Computed values

According to DFT (r2SCAN), AlAuTi [P6$_3$/mmc] has an E$_{form}$ of -0.6 eV atom⁻¹.
At the DFT (r2SCAN) level, SnCuYSe$_2$S [Cmcm] shows a b-axis hole mass m$_h$,b of 0.73 m_e, an effective hole mass parallel to a of 1.2 m_e and a m$_h$* (∥ c) of 2.4 m_e.
According to r2SCAN+rVV10, PmKCs$_2$Cl$_6$ [P2$_1$/c] has a main component V$_{zz}$ of the EFG tensor at Cs of 2.65 ×10²¹ V/m², a Cs-site field-gradient asymmetry parameter of 0.80, a size of the Cs NMR quadrupolar coupling C$_Q$ of 0.220 MHz, a highest NQR transition frequency for Cs of 0.044 MHz, a main component V$_{zz}$ of the EFG tensor at K of -0.25 ×10²¹ V/m² and a K-site field-gradient asymmetry parameter of 0.82.
According to DFT (r2SCAN), the magnesium–yttrium complex ($\mathrm{Mg_{Hf}}$–$\mathrm{Y_{Zr}}$) in HfZrO$_4$ (hafnium zirconate) [Pc] (chemically ordered alloy) has an E$_b$ (positive = bound) for ($\mathrm{Mg_{Hf}}$–$\mathrm{Y_{Zr}}$)$^{-3}$ formed from $\mathrm{Mg_{Hf}}^{-2}$ + $\mathrm{Y_{Zr}}^{-1}$ of -0.24 eV.
According to r2SCAN+rVV10, Bi$_3$La [Cmcm] has a volume-normalised absorption cross-section of a small spherical particle in water over 400–700 nm of 18 μm²/μm³ and a volume-normalised absorption cross-section of a small spherical particle in water over 700–1350 nm of 3.4 μm²/μm³.
At the r2SCAN+rVV10 level, the (100) surface of Hg3OCl4 [P213] (remark: about 0.5 eV more on a face of like energy) shows a surface semi-local DFT electron affinity (EA) of 5.55 eV and an E$_{vac}$ − E$_{VBM}$ (semilocal DFT) of 7.43 eV.
At the DFT (r2SCAN) level, Ca2MgSi3 [R-3m] shows a calculated energy gap of 0.0 eV.
According to DFT (r2SCAN), Zr4InGaC2 [P-6m2] has a size of the Ga NMR quadrupolar coupling C$_Q$ of 72.9 MHz, a highest NQR transition frequency for Ga of 36.4 MHz, a main component V$_{zz}$ of the EFG tensor at C of 0.21 ×10²¹ V/m² and a C-site field-gradient asymmetry parameter of 0.00.
According to PET-OMat-S (machine-learned potential), Li$_2$Na$_2$SSe [P4mm] has a min. optical phonon freq. at Γ (imag. as negative) of 108.0 cm⁻¹.
At the DFT (r2SCAN) level, SrFeZr2N4 [Cmcm] shows a second-order elastic constant C$_{44}$ of 83.5 GPa, a second-order elastic constant C$_{55}$ of 96.3 GPa and a second-order elastic constant C$_{66}$ of 105 GPa.
According to DFT (r2SCAN), Ru$_6$SiP$_3$ [P2$_1$/m] has a main component V$_{zz}$ of the EFG tensor at Si of -4.47 ×10²¹ V/m² and a Si-site field-gradient asymmetry parameter of 0.56.
According to HSE12, PtFeBaP$_2$ [F222] (-1.5% uniaxial strain parallel to [110]) has an electronic density of states near the Fermi level (within about 0.4 eV) of 0.320 states/eV per atom and a maximum site-projected spin moment of 3.134 μB.
According to DFT (r2SCAN), RhLaGeSi$_2$ [I4mm] has a shear modulus G of 60.5 GPa, an E-modulus of 154 GPa, a lateral contraction ratio ν of 0.28, a D$_{calc}$ of 6.60 g/cm^3, a bulk modulus of 115 GPa and an elastic anisotropy index Aᵁ of 0.00.
According to DFT (r2SCAN), calcite-type scandium orthoborate (at 300 kelvin) has an ω at 50% κ$_{ph}$ accumulation of 133 cm⁻¹ and an ω at 90% κ$_{ph}$ accumulation of 264 cm⁻¹.
According to hybrid DFT (HSE06), selenium-site nitrogen ($\mathrm{N_{Se}}$) in DyTlSe$_2$ [R$\bar{3}$m] (remark: 4f levels left out) has a (0/-1) CTL above the VBM of 0.00 eV and a (0/-1) CTL below the CBM of 1.70 eV.
According to WC, Sr2RuCuO6 [R3] has an electronic density of states near the Fermi level (within about 0.4 eV) of 0.519 states/eV per atom, a spin polarization around the Fermi energy of 47.93 % and a maximum site-projected spin moment of 0.818 μB.
Experiment gives FeOCl (Pmmn) a bulk modulus of 45 GPa (FeOCl type, 6 K, XRD equation of state). At the optB88-vdW, Reuss's bound, as under hydrostatic pressure level, FeOCl (iron(III) oxychloride) [Pmmn] shows a bulk modulus B of 31 GPa.
At the DFT (r2SCAN) level, CoV$_2$Ti$_2$ [I4/mmm] shows an E$_{form}$ of -0.2 eV atom⁻¹.
At the r2SCAN+rVV10 level, C$_{15}$H$_{12}$N$_2$O$_2$S [P2$_1$] shows an E$_{form}$ of -0.1 eV atom⁻¹.
At the DFT (r2SCAN) level, Ir$_2$Mg$_2$Si [P4/mbm] shows an ε$_2$^inter(3 eV) of 15 and an ε$_2$^inter(5 eV) of 9.4.
According to hybrid DFT (HSE06), ZrZn$_2$F$_8$ [C2/m] has a calculated direct band gap of 7.40 eV and a calculated fundamental gap including spin–orbit effects of 7.06 eV.
At the Eliashberg theory (on r2SCAN's linear response, with PBEsol's spin-orbit correction) level, BiSn [I$\bar{4}$m2] shows a r2SCAN electronic specific heat coefficient γ, including any spin-orbit correction of 5.85 mJ/(mol K²), an anisotropic Eliashberg T$_c$ (r2SCAN, with any spin-orbit correction) of 6.1 K, a λ$_{ep}$ of 1.36, an isotropic Migdal–Eliashberg critical temperature of 6.0 K, a relative width of the superconducting gap distribution on the Fermi surface in r2SCAN, with any spin-orbit coupling correction of 33 % and a clean-limit λ$_L$ (r2SCAN, SOC-corrected where applicable) of 45 nm.
According to r2SCAN+D3(BJ), Bi$_2$CaS$_4$ [R$\bar{3}$m] has an E$_{form}$ of -1.1 eV atom⁻¹.
At the r2SCAN+rVV10 level, EuIBr [Pnma] shows a first-order pressure coefficient of the electronic gap of -95.7 meV/GPa, a calculated band gap volume deformation potential of 3.32 eV, a calculated V(∂E$_g$^dir/∂V) of 3.27 eV, a slope of ln(magnetic moment) vs. ln(volume) of 0.00 and a bulk modulus of 34.7 GPa.